Simulation summary

Formula; Symmetry; Case; Theory; Result; expt.
monoclinic Ba3Al2P4; C2/c; at 300 K; r2SCAN+rVV10; "κL,a 2.2 W m-1 K-1; lattice thermal conductivity along [010] 2.1 W m-1 K-1; lattice thermal conductivity κl in the c direction 1.9 W m-1 K-1"; -
Gd3NiAlS7; P63; at 600 K; DFT (r2SCAN); "median heat-carrier MFP 19 nm; median group speed of heat-conducting phonon modes 2.2 km/s; median relaxation time τ of the heat carriers 8.0 ps"; -
orthorhombic KEuVO4; Cmcm; -; DFT (r2SCAN); "spin splitting between the valence band edges 3.79 eV; opposite-spin conduction band edge above the CBM 0.43 eV"; -
monoclinic Ba2V5O8(PO4)4; Cm; -; r2SCAN+U; "effective mass of holes at 7° to the c-axis 1.8 m₀; hole mass 7° off the bc-plane normal 7.4 m₀"; -
hexagonal Ti2Sn; P63/mmc; at 12 GPa; hybrid DFT (HSE06); volume per atom 16.6 Å³ per atom; Ti2Sn (P63/mmc) at ambient pressure: volume = 17.81 Å³/atom (diffraction)
tetragonal ErRuAsO; P4/nmm; -; DFT (r2SCAN); "density ρ 9.36 g/cc; E_hull (compound itself excluded from the hull) -18 meV atom⁻¹; DOS at EF 0.23 per eV per atom"; -
hexagonal Cd3BAsO3; P63/mmc; -; DFT (PBEsol); lowest optical phonon frequency at Γ (imaginary shown as negative) -243.0 cm-1; -
ScPtSi; Pnma; (100) surface, ending in half a plane of Sc over PtSi; DFT (r2SCAN); work function φ 2.78 eV; -
Nb5Ni; P4/mmm; -; PET-OMat-S (machine-learned potential); ΔHf -0.02 eV per atom; -
gallium(III) antimonide; -; -; vdW-DF-cx; ΔHf -0.11 eV per atom; formation enthalpy = -41.8 kJ/mol (298 K)
orthorhombic CsYCdSe3; Cmcm; -; DFT (r2SCAN); volume per atom 32.1 Å³ per atom; volume = 30.91 Å³/atom (153 K, diffraction)
Pd4Pt5Zn; P4/mmm; -; DFT (r2SCAN); "plasma frequency 6.10 eV; rms electron group velocity at EF 3.83 ×10⁵ m/s; bulk resistivity × electron mean free path 6.42 ×10⁻¹⁶ Ω m²; lowest free-carrier plasma energy 4.66 eV; ωp,max 6.70 eV; resistivity scaling figure of merit ρλ for the best axis 5.12 ×10⁻¹⁶ Ω m²"; -
orthorhombic Y3RhIr2ZnSn2; Amm2; -; DFT (r2SCAN); "unscreened Drude ħω_p 3.11 eV; minimum unscreened plasma energy over polarizations 1.84 eV; lowest volume plasmon energy Ep 14.83 eV; fraction of incident sunlight absorbed by an opaque specimen 44 %; light transmittance τv of a 10 nm layer 29 %; spectral width of the indefinite-permittivity range 0.00 eV"; -
orthorhombic Li3VSe2S2; Cmm2; -; r2SCAN+rVV10; ΔHf -1.15 eV per atom; -
hexagonal MgIn2Ga6; P6/mmm; -; DFT (r2SCAN); "number of electrons in occupied 5s states per In atom 1.1; barycentre of the filled part of the In 5s band referenced to the Fermi energy -5.18 eV; number of electrons in occupied 5p states per In atom 1.8; barycentre of the filled part of the In 5p band referenced to the Fermi energy -3.92 eV; number of electrons in occupied 4s states per Ga atom 1.3; barycentre of the filled part of the Ga 4s band referenced to the Fermi energy -5.57 eV"; -
orthorhombic BaCuAl2; Cmcm; -; DFT (r2SCAN); "λep 0.43; relative contribution of the three lowest phonon branches to λ 22 %; critical temperature for superconductivity 0.44 K; anisotropic Tc 0.50 K; McMillan superconducting critical temperature 0.53 K; critical temperature Tc estimated with the Allen–Dynes equation 0.54 K"; -
(10-11)-oriented rhombohedral MgMn(CO3)2 surface; R-3; terminated by a half-occupied layer of MgO2, with CO beneath, from the bulk band edges; hybrid DFT (HSE06); VBM depth below vacuum 6.88 eV; -
tetragonal TaNiCuSi2; I-4m2; -; SG4; lowest optical phonon frequency at Γ (imaginary shown as negative) 140.7 cm-1; -
(100)-oriented orthorhombic Sr3SbP surface; Pnma; terminated by 2 Sr, with Sb beneath, from the bulk band edges; r2SCAN+rVV10; surface EA 1.09 eV; -
orthorhombic TaRhCu; Ama2; -; DFT (r2SCAN); "ε′(633 nm) 16; ε″(633 nm) 20"; -
orthorhombic CaLaAg3; Cmcm; -; DFT (r2SCAN); K0 49 GPa; -
orthorhombic La3Pd4Al4; Immm; -; DFT (r2SCAN); "unscreened Drude ħω_p 3.54 eV; minimum unscreened plasma energy over polarizations 3.29 eV; lowest volume plasmon energy Ep 12.98 eV; −ε′/ε″ (633 nm) 0.16; fraction of incident sunlight absorbed by an opaque specimen 42 %; light transmittance τv of a 10 nm layer 26 %"; -
trigonal CsInUBr6; P-31c; -; r2SCAN+U; "calculated minimum direct energy gap 1.44 eV; calculated Eg^SOC 1.23 eV"; -
tetragonal La2RuPdN; P4/mmm; -; DFT (r2SCAN); ΔHf -0.86 eV per atom; -